Experimental results

By experiment, one obtains for La4Ba2Cu2O10 (422 phase, tetragonal, P4/mbm, Z = 1) a unit cell volume of 274.7 Å³.

By experiment, one obtains for GdCuAl (Fe2P type, P-62m, Z = 3) a unit cell volume of 176.3 Å³.

Measurements on Np3Se4 (Th3P4 type, I-43d, 28 atoms per cell) yield a unit cell volume of 688.5 Å³.

Measurements on Zr5In4Rh2 (Pbam, Z = 2, diffraction) yield a unit cell volume of 445.2 Å³.

Measurements on EuAl4 (I4/mmm, 10 atoms per cell, single crystal, 188 K, single-crystal X-ray diffraction) yield a unit cell volume of 218 Å³.

Measurements on C2H5O2N (P31, 30 atoms per cell, 295 K, diffraction) yield a unit cell volume of 235.1 Å³.

Measurements on MnV2O4 (spinel, Fd-3m, Z = 8) yield a unit cell volume of 616.3 Å³.

Measurements on Cr3B7ClO13 (Pca21, 96 atoms per cell, diffraction) yield a unit cell volume of 895.9 Å³.

Measurements on CuPHO4 (R-3, hexagonal axes, 126 atoms per cell, 183 K, diffraction) yield a unit cell volume of 1488 Å³.

Measurements on LiMn2O4 (spinel, Fd-3m, 56 atoms per cell, powder, X-ray diffraction) yield a unit cell volume of 560.9 Å³.

By experiment, one obtains for FeAg2SnS4 (I-42m, 16 atoms per cell, diffraction) a unit cell volume of 361.1 Å³.

By experiment, one obtains for Li2Nd2Ge3 (Cmcm, 28 atoms per cell, 200 K, diffraction) a unit cell volume of 568.5 Å³.

Measurements on C8H6OS (P21/c, 64 atoms per cell, 298 K, diffraction) yield a unit cell volume of 680.3 Å³.

Measurements on Ni3Sn (hexagonal, P63/mmc, Z = 2) yield a unit cell volume of 102.8 Å³.

By experiment, one obtains for FeReP (Pnma, 12 atoms per cell, powder X-ray diffraction) a unit cell volume of 136.4 Å³.

By experiment, one obtains for HgS (α, cinnabar, P3121, Z = 3) a unit cell volume of 141.4 Å³.

By experiment, one obtains for TmMg (Pm-3m, Z = 1, diffraction) a unit cell volume of 50.94 Å³.

By experiment, one obtains for UB12 (Fm-3m, Z = 4, diffraction) a unit cell volume of 416.5 Å³.

Measurements on Ca(OH)2 (portlandite, P-3m1, Z = 1) yield a unit cell volume of 54.82 Å³.

By experiment, one obtains for WV2O6 (trirutile, P42/mnm, Z = 2) a unit cell volume of 189.8 Å³.

By experiment, one obtains for SiO2 (P42/mnm, Z = 2, single crystal, 297 K, single-crystal X-ray diffraction) a unit cell volume of 46.51 Å³.

Measurements on ZrSiO4 (I41/amd, 24 atoms per cell, diffraction) yield a unit cell volume of 263.4 Å³.

Measurements on Nb4AlC3 (MAX phase, P63/mmc, Z = 2) yield a unit cell volume of 203.3 Å³.

By experiment, one obtains for RbSF5 (Pnma, Z = 4, diffraction) a unit cell volume of 472 Å³.